{"compound": "Ni12AlP3", "space_group": "P4/mmm", "method": "SevenNet-0 (machine-learned potential)", "remark": "without LO-TO splitting", "highest phonon wavenumber at q = 0 (without LO–TO splitting) [1/cm]": 284}
{"compound": "NaLuBi2O6", "space_group": "R3, No. 146", "method": "PBEsol", "remark": "without LO-TO splitting", "highest phonon wavenumber at q = 0 (without LO–TO splitting) [1/cm]": 527}
{"compound": "Cu2ZnSnSe4", "space_group": "I-42m", "system": "-1.6% uniaxial strain along [110]", "method": "PET-OMAD-S (machine-learned potential)", "remark": "without LO-TO splitting", "highest phonon wavenumber at q = 0 (without LO–TO splitting) [1/cm]": 224, "observed": "unstrained Cu2ZnSnSe4 (I-4): highest zone-centre phonon = 236 cm⁻¹ (powder, Raman)"}
{"compound": "AgIn2AsSe2", "space_group": "I-4m2, No. 119", "method": "r2SCAN", "remark": "without LO-TO splitting", "highest phonon wavenumber at q = 0 (without LO–TO splitting) [1/cm]": 220}
{"compound": "Cu2MoBr6", "space_group": "R-3", "system": "-2.4% biaxial strain in the (0001) plane", "method": "rVV10", "remark": "without LO-TO splitting", "highest phonon wavenumber at q = 0 (without LO–TO splitting) [1/cm]": 223}
{"compound": "MoAs2", "space_group": "Cmc21", "method": "r2SCAN", "remark": "without LO-TO splitting", "highest phonon wavenumber at q = 0 (without LO–TO splitting) [1/cm]": 305}
{"compound": "colquiriite-type lithium strontium hexafluoroaluminate", "method": "r2SCAN", "remark": "without LO-TO splitting", "highest phonon wavenumber at q = 0 (without LO–TO splitting) [1/cm]": 707}
{"compound": "InAl2NSb2", "space_group": "Cm", "method": "PET-OMat-S (machine-learned potential)", "remark": "without LO-TO splitting", "highest phonon wavenumber at q = 0 (without LO–TO splitting) [1/cm]": 786}
{"compound": "CsRb2Cl3", "space_group": "P-3m1, No. 164", "method": "PET-MAD-S 1.6 (machine-learned potential)", "remark": "without LO-TO splitting", "highest phonon wavenumber at q = 0 (without LO–TO splitting) [1/cm]": 151}
{"compound": "caesium hexafluoroarsenate", "space_group": "R-3m, No. 166", "method": "PBEsol", "remark": "without LO-TO splitting", "highest phonon wavenumber at q = 0 (without LO–TO splitting) [1/cm]": 669}
{"compound": "Pb4MgS3Se2", "space_group": "I4mm, No. 107", "system": "on the lattice of Pb4CdS3Se2", "method": "r2SCAN", "remark": "without LO-TO splitting", "highest phonon wavenumber at q = 0 (without LO–TO splitting) [1/cm]": 286}
{"compound": "kesterite AgCuZnSnSe4", "method": "r2SCAN", "remark": "without LO-TO splitting", "highest phonon wavenumber at q = 0 (without LO–TO splitting) [1/cm]": 216}